Formula; Space group; System; Method; Bulk modulus [GPa]; expt.
MgS; P6_3mc; -; PBEsol; 58; MgS (Fm-3m): bulk modulus = 78.9 GPa
rock-salt ScBi; -; -; PBEsol; 65; -
PdNiSn2; P-3m1; -; PET-OMat-S (machine-learned potential); 107; -
NaScIn2F6; Fm-3m; -; PBE; 36; -
B2 TiRu; -; at 3 GPa; PBEsol; 248; -
LiYSe2; R-3m; -; PBEsol; 46; -
K2Ge2TeO8; C2/m; -; r2SCAN+rVV10; 85; -
Ca2MgGe2; P4/mbm; -; PBE; 46; -
ScInAlN3; P3m1; -; PBEsol; 213; -
Mg4Au5Sn4; P-43m; -; PBE; 67; -
MoNbAlC; P-6m2; -; SevenNet-l3i5 (machine-learned potential); 157; -
YReB2; Pnma; -; r2SCAN; 213; -
MoGe; P-6m2; -; PBEsol; 196; -
CsLiWO4; F-43m; -; r2SCAN+rVV10; 40; -
rhombohedral Sb; R-3m; -; PBEsol; 45; bulk modulus = 39.7 GPa (298 K, high-pressure X-ray diffraction)
IrCo6; R-3; -; PET-OMat-S (machine-learned potential); 161; -
SrCo3Ru3As4; P-6m2; -; PBE; 173; -
HgF2; Fm-3m; -; PBE; 87; bulk modulus = 94.4 GPa (powder, high-pressure X-ray diffraction)
wurtzite AlSb; -; -; PBEsol; 54; AlSb (zincblende, F-43m): bulk modulus = 59 GPa
Mo; -; -; PBEsol; 281; bulk modulus = 263 GPa (bcc, polycrystal)
BeHgS2; P-4m2; -; PET-OMAD-S (machine-learned potential); 74; -
Na2LiInAs2; Ibam; -; r2SCAN+rVV10; 33; -
DyVO4; I4_1/amd; -; PBE; 129; bulk modulus = 140 GPa (from the elastic constants)
CdGeO3 ilmenite; R-3; -; PET-OMAD-S (machine-learned potential); 163; -